AuCuY$_2$ (Amm2) | DFT-r2SCAN | single-crystal elastic constant C44 2.1 GPa | single-crystal elastic constant C55 27.7 GPa | single-crystal elastic constant C66 39.8 GPa
LiCaSb (Pnma), holes | HSE06+SOC | peak relaxation-time-normalized power factor at 300 K 2.9 ×10¹⁰ W/(m K² s) | peak relaxation-time-normalized power factor at 600 K 9.6 ×10¹⁰ W/(m K² s) | peak relaxation-time-normalized power factor at 900 K 18 ×10¹⁰ W/(m K² s)
MnNiSe$_2$ (P4/mmm) | r2SCAN+rVV10 | average net Bader charge per Ni atom 0.71 e | average net Bader charge per Mn atom 1.17 e | average net Bader charge per Se atom -0.94 e
Zr$_4$CSb$_2$As (P$\bar{3}$m1) | DFT-r2SCAN | band center ε_5p − E$_F$ of occupied Sb states -2.84 eV | n(As 4s) per atom summed over filled states 1.5 | band center ε_4s − E$_F$ of occupied As states -11.98 eV | n(As 4p) per atom summed over filled states 3.7 | band center ε_4p − E$_F$ of occupied As states -4.05 eV
sulvanite Cu3VS4 (P-43m), interstitial Cu | DFT-HSE06 | (+1/0) defect level above the top of the valence band 1.22 eV | (+1/0) defect level below the bottom of the conduction band 0.82 eV
SnTiCa$_2$Si$_2$O$_{10}$ (P$\bar{1}$) | DFT-r2SCAN | one-dimensional rms displacement of Ca atoms at 0 K 0.056 Å | one-dimensional rms displacement of Ti atoms at 0 K 0.039 Å | one-dimensional rms displacement of Sn atoms at 0 K 0.030 Å | one-dimensional rms displacement of Si atoms at 0 K 0.040 Å | one-dimensional rms displacement of O atoms at 0 K 0.055 Å
BeZnTe$_2$ (P$\bar{4}$m2) | r2SCAN and r2SCAN+rVV10 (remark: signs depend on the cell's orientation) | electro-optic tensor element r$_{51}$ 1.64 pm/V | electro-optic tensor element r$_{13}$ 1.33 pm/V
Os$_2$PrB$_2$ (Fddd) | DFT-r2SCAN | reflectivity for light of wavelength 450 nm 43 % | reflectivity for light of wavelength 550 nm 52 % | reflectivity for light of wavelength 633 nm 54 % | reflectivity for light of wavelength 650 nm 54 %
PbSCNCl (Pnma) | DFT-r2SCAN | B 29.9 GPa
LaAu2InAl (P4/nmm) | DFT-r2SCAN | principal component of the electric field gradient at the lanthanum site 6.19 ×10²¹ V/m² | La quadrupolar asymmetry parameter η$_Q$ 0.00 | magnitude of C$_Q$(La) 30.8 MHz | highest zero-field quadrupole resonance frequency of the La nuclei 6.60 MHz | principal component of the electric field gradient at the indium site -5.57 ×10²¹ V/m² | In quadrupolar asymmetry parameter η$_Q$ 0.00
K$_4$GeSiSe$_6$ (P1) | r2SCAN+rVV10 | electron DOS mass m$_{de}$ 1.9 mₑ | effective density of states for electrons at T = 300 K 6.3e+19 cm⁻³ | E$_{CB2}$ − E$_{CB1}$ 0.79 eV | effective mass of holes 3.5 mₑ | m$_h$* (DOS) 6.3 mₑ | N$_V$ (300 K) 4e+20 cm⁻³
Pd$_7$Sr (Fm$\bar{3}$m) | HSE12 | lowest zone-center optical phonon frequency (negative if imaginary) 82.06 cm^-1
K2TbDySe4 (P2/m) | r2SCAN+rVV10 (remark: 4f levels left out) | energy above the convex hull 0.0 meV/atom | ρ$_{calc}$ 5.21 g/cm³
Bi$_4$SnIn$_4$ (I4/m) | r2SCAN+rVV10 | Im ε$_{inter}$ at ħω = 0.5 eV 171 | Im ε$_{inter}$ at ħω = 0.75 eV 93 | Im ε$_{inter}$ at ħω = 1 eV 74 | Im ε$_{inter}$ at ħω = 1.25 eV 59 | Im ε$_{inter}$ at ħω = 1.5 eV 45 | Im ε$_{inter}$ at ħω = 2 eV 26
GaCo$_3$Mg$_2$ (R$\bar{3}$m), +1% biaxial strain in the (0001) plane | SevenNet-l3i5 (machine-learned potential) | lowest zone-center optical phonon frequency (negative if imaginary) 101.0 cm^-1
plutonium monosilicide (Pm$\bar{3}$m) | DFT-PBEsol | ρ$_{calc}$ 11.51 g/cm³ | mean distance to the closest neighbouring atom 2.944 Å | lattice parameter along the a axis 3.399 Å | minimum nearest-neighbour distance for Pu 2.944 Å; vs experiment: PuSi (FeB type, Pnma): density = 10.15 g/cm³ (from X-ray cell)
indium monoxide (I4/mmm) | DFT (LDA) | cell volume per atom 17.6 Å3/atom
PtSnTiS$_6$ (R3) | HSEsol | calculated VBM–CBM gap 1.38 eV
Cu3ScSe3 (R-3) | DFT-r2SCAN | single-crystal elastic constant C11 118 GPa | single-crystal elastic constant C12 49.1 GPa | single-crystal elastic constant C13 42.6 GPa | single-crystal elastic constant C33 132 GPa | single-crystal elastic constant C44 28.6 GPa | single-crystal elastic constant C14 1.9 GPa
Co$_4$LaBaAs$_4$ (P4/mmm) | DFT-r2SCAN | magnitude of C$_Q$(La) 10.8 MHz | highest zero-field quadrupole resonance frequency of the La nuclei 2.32 MHz | principal component of the electric field gradient at the cobalt site -2.10 ×10²¹ V/m² | Co quadrupolar asymmetry parameter η$_Q$ 0.32 | magnitude of C$_Q$(Co) 21.4 MHz | highest zero-field quadrupole resonance frequency of the Co nuclei 4.53 MHz
Ni$_3$CoCa$_2$As$_4$ (C222) | PBEsol+DMFT | max. long-lived d moment (PM state) 0.633 Bohr magnetons | maximum equal-time d-shell moment 1.513 Bohr magnetons
BiIn$_4$Sb$_3$ (I4mm), at 1.5 GPa | DFT-r2SCAN | lowest zone-center optical phonon frequency (negative if imaginary) 34.52 cm^-1
In$_2$CuAgS$_4$(102) surface (I$\bar{4}$2m), outermost layer S, subsurface AgCuIn$_2$S$_2$, from the bulk band edges | DFT-HSE06 | surface ionization potential 6.01 eV
InPd (Pm$\bar{3}$m) | r2SCAN+rVV10 | E$_{form}$ -0.58 eV/atom; vs experiment: formation enthalpy = -122.8 kJ/mol (powder, 320 K, liquid-tin solution calorimetry)